Calculated properties

Compound, Symmetry, lab value, Functional, Remark, Debye temp. [K]
alpha-samarium, -, Debye temperature 169 K (calorimetric), HSEsol, perhaps far from converged in the k-mesh, 180
LaTe3, Cmcm, "Debye temperature 180.4 K (single crystal, calorimetric, relaxation calorimetry)", HSE06+D3, -, 225